[experimental] TaC (Fm-3m): Activation energy for carbon diffusion in cubic TaC containing carbon vacancies, averaged over 46 to 49.5 at.% C at 1700-2700 C: a positive barrier of 85,000 +/- 3000 cal/mol (about 3.7 eV). It is a diffusion barrier, not a vacancy formation energy: value = 85000 cal/mol
[experimental] WO3 (P21/c): Heat absorbed per mole of WO3 on heating through the 910 degC transition (tetragonal P4/ncc to tetragonal P4/nmm, as assigned by later diffraction work): value = 280 cal/mol
[experimental] Co (Fm-3m): Enthalpy absorbed when cobalt transforms from hcp to fcc on heating, near 417 degC, averaged over single crystals. Positive means that fcc lies above hcp: value = 113 cal/mol
[experimental] WO3 (P21/c): Heat absorbed per mole of WO3 on heating through the 740 degC transition (orthorhombic to tetragonal P4/ncc, with a narrow P21/c range between them in some later work; phases as assigned by diffraction in other work): value = 450 cal/mol
[experimental] C (P63/mmc, along c): Activation energy Q for diffusion of dilute boron in graphite perpendicular to the layer planes, D = D0 exp(-Q/RT), 1700 to 2400 °C (a diffusion barrier, not a heat of solution): value = 153000 cal/mol
[experimental] Co (Fm-3m): Enthalpy released when cobalt transforms from fcc to hcp on cooling through the martensitic transition (magnitude; hcp lies below fcc), average for single crystals: value = 84 cal/mol
[experimental] HgS (P3221, powder, 618 K): Enthalpy of the transition from cinnabar to zinc-blende HgS (metacinnabar), H(zinc blende) minus H(cinnabar), per mole of HgS, for stoichiometric mercury-saturated material at the transition temperature; positive means cinnabar is lower (uncertainty 400 cal/mol): value = 1050 cal/mol
[experimental] Co (P63/mmc): Enthalpy released per mole of Co when fcc cobalt reverts to hcp on cooling through the transition near 417 °C, averaged over single-crystal runs (positive: fcc lies above hcp; smaller than on heating because the transformation introduces lattice defects): value = 84 cal/mol